Calculated properties

| crystal | space group | system | experiment | theory | remark | result |
|---|---|---|---|---|---|---|
| Bi3InSe6 | R3m | - | - | r2SCAN | - | Kurtz–Perry effective second-harmonic generation coefficient dKP 15.1 pm/V; max. d_SHG (all polarizations parallel) 19.7 pm/V; Miller's ratio 0.007 pm/V |
| CdZnSSe | Pmm2 | substitutional boron impurity at the zinc site (site 2 of 3), 1-in-6 replacement | - | r2SCAN | - | unit cell dimension a 4.000 Å; b-axis length 4.089 Å; c-axis lattice parameter 17.06 Å; mean distance between the dopant and its 4 nearest neighbours 1.971 Å; volumetric strain based on volume per atom -2.751 % |
| Gd5ScTeO12 | P1 | - | - | HSE06 | doubtful | hole conductivity effective mass (directional harmonic mean) 2.031 m0 |
| CaYbNi4Ge2 | P-6m2 | - | - | r2SCAN | - | absorption cross section per particle volume (C_abs/V) for a small sphere immersed in water, 400 to 700 nm 28 μm²/μm³; absorption cross section per particle volume (C_abs/V) for a small sphere immersed in water, 700 to 1350 nm 6.3 μm²/μm³ |
| TmPtP | P-6m2 | - | - | r2SCAN | - | absorption cross section per particle volume (C_abs/V) for a small sphere immersed in water, 400 to 700 nm 17 μm²/μm³; absorption cross section per particle volume (C_abs/V) for a small sphere immersed in water, 700 to 1350 nm 9.4 μm²/μm³ |
| C9H9FN2O | P-1 | - | - | r2SCAN+rVV10 shifted to the HSE06 gap | - | direct optical absorption onset E_onset at 1 μm⁻¹ 3.92 eV; theoretical excess of the optical onset over the energy gap 0.06 eV; direct optical absorption onset E_onset at 10 μm⁻¹ 4.04 eV; direct contribution to the absorption coefficient at 589 nm 0.00 per μm; ideal solar cell efficiency for a 0.5 μm thick absorber with direct absorption only 0.1 % |
| Cu2MgGeTe4(101) surface | I-42m | - | - | r2SCAN | - | specific surface energy 0.42 J/m2 |
| Rb2AsCl3F2 | P-1 | - | - | r2SCAN+rVV10 | - | ΔHf -2.12 eV per atom |
| Xe(111) [Fm-3m] grown on Ba4Sb2O(001) [I4/mmm] | - | - | - | r2SCAN+rVV10 with HSE06 band edges | - | band offset VBM(Xe) − VBM(Ba4Sb2O) -4.75 eV; band offset CBM(Xe) − CBM(Ba4Sb2O) 1.26 eV |
| Cr4TiMoN6 | Pmmn | - | - | r2SCAN | - | maximum local magnetic moment 2.32 μ_B; μ0M 0.00 T; spin polarization ratio at the Fermi energy (absolute value) 0.00 %; lowest energy among non-FM spin configurations, referenced to FM -139 meV per magnetic atom |
| ScFe3Rh4 | P4/mmm | - | - | r2SCAN | - | net magnetization 1.67 μB/atom |
| RbHgSbSe3 | P2_1/c | substitutional aluminum impurity at the mercury site, 1-in-4 replacement | - | MVS | - | theoretical gap between the highest occupied and lowest unoccupied levels 0.000 eV |
| CrTi2N3(001) surface | Immm | - | - | r2SCAN | - | specific surface energy 1.29 J/m2 |
| In3Se4 | P-43m | substitutional sulfur impurity at the selenium site, 1-in-16 replacement | - | PBEsol | - | substitution energy -0.07 eV |
| Ti2MoCu | Fm-3m | - | - | EAM (force field) | - | Hill shear modulus 48.90 GPa; Young's modulus E in the Hill approximation 129.8 GPa; second-order elastic constant C11 157.9 GPa; second-order elastic constant C12 108.2 GPa; second-order elastic constant C44 76.75 GPa; isotropic Poisson ratio (VRH) 0.327 |
| Rb2AsBr5 | I4mm | - | - | PBEsol | - | bulk modulus 11 GPa |
| SrEuCmNbO6 | P-1 | - | - | r2SCAN | - | E_coh per atom 6.38 eV per atom; theoretical density 7.74 g cm⁻³; net magnetisation 7 μB per formula unit |
| HfNb5 | C2/m | on the lattice of TiNb5 | - | r2SCAN | - | lowest optical-branch frequency at the BZ center (negative for an imaginary mode) 95.67 cm^-1 |
| BaFe2AmO5 | P4/mmm | - | - | HSE06 | - | theoretical lowest direct bandgap 0.30 eV |
| Sr2CdO3 | P-3m1 | - | - | HSE06 | - | volume 15.5 Å³ per atom |
| Mn2Ga5 | P4/mbm | - | ordered moment = 1.777 μB (for Mn, neutron diffraction) | r2SCAN | - | electronic DOS in a window of about ±0.4 eV centered on the Fermi energy 0.368 states/eV per atom; spin polarisation of the electronic states near the Fermi level 9.79 %; maximum local spin moment 2.943 μ_B |
| VTiSiGe3 | C2 | - | - | PBEsol | - | speed of sound (longitudinal, polycrystalline) 6.552 km/s; polycrystalline shear wave velocity 3.993 km/s; elastic-constant Debye temperature TD 539.8 K |
| zinc sulfide | P3m1 | under 6 GPa | ZnS (zinc blende, F-43m) at ambient pressure: band gap = 3.68 eV (direct, bulk) | r2SCAN0 | - | theoretical Eg^dir 4.649 eV |
| wurtzite gallium arsenide | - | - | GaAs (F-43m): pressure slope of the gap = 115 meV/GPa (gap at the Γ point); GaAs (cubic, F-43m): bulk modulus = 75 GPa | r2SCAN | - | band gap pressure coefficient 110 meV/GPa; theoretical bandgap volume deformation potential αV -7.90 eV; theoretical derivative of the smallest direct gap with respect to ln V -7.90 eV; bulk modulus 72.1 GPa |
| CoPt6Fe5 | Cmmm | under 7.5 GPa | - | PBEsol+DMFT | - | largest persistent d-electron local moment in the paramagnet 2.518 μ_B; largest equal-time local magnetic moment of any d shell 2.772 μ_B |
| HfPd9Sn2 | P4/mmm | - | - | r2SCAN | - | theoretical density 11.92 g cm⁻³; decomposition energy (negative if stable) -1 meV/atom; E_coh per atom 4.78 eV per atom; electronic DOS g(EF) 0.18 per eV per atom |
| KRhSe2 | P-3m1 | - | - | HSE06 | - | theoretical Eg^dir 2.125 eV |
| lithium orthoniobate | P2/c | lithium vacancy, crystallographic site 2f, (x, y, z) = (0.5, 0.87, 0.25) | - | r2SCAN with HSE06 band edges | further charges may be stable | number of unpaired electrons per defect of charge +1 0.00; number of unpaired electrons per defect of charge 0 1; number of unpaired electrons per defect of charge -1 0.00 |
| GaCrMoO6 | P42nm | at 300 K | - | r2SCAN+U | - | lattice contribution to the thermal conductivity along a within one grain of size 100 nm 6.2 W/(m K); lattice contribution to the thermal conductivity along b within one grain of size 100 nm 6.2 W/(m K); κL ∥ c (within one 100 nm grain) 5.0 W/(m K) |
| Dy2ZnS4 | Pnma | interstitial dysprosium, growth conditions most conducive to defect formation | - | r2SCAN with HSE06 band edges | further charges may be stable | charge-state +3 formation energy (EF at the VB maximum) -4.45 eV; charge-state +2 formation energy (EF at the VB maximum) -2.33 eV; charge-state +1 formation energy (EF at the VB maximum) 0.23 eV |
| Hf5Ge3 | P6_3/mcm | - | - | r2SCAN | - | plasma frequency ωp 3.05 eV; Fermi-surface rms average of vF 4.27 ×10⁵ m/s; bulk resistivity × electron mean free path 23.7 ×10⁻¹⁶ Ω m²; ωp,min 2.57 eV; ħω_p (max) 3.84 eV; ρ × λ (best axis) 15.8 ×10⁻¹⁶ Ω m² |
| Mg0.5Zn0.5Se | P6_3mc | random alloy | - | r2SCAN+rVV10 | - | ΔHf -1.12 eV per atom |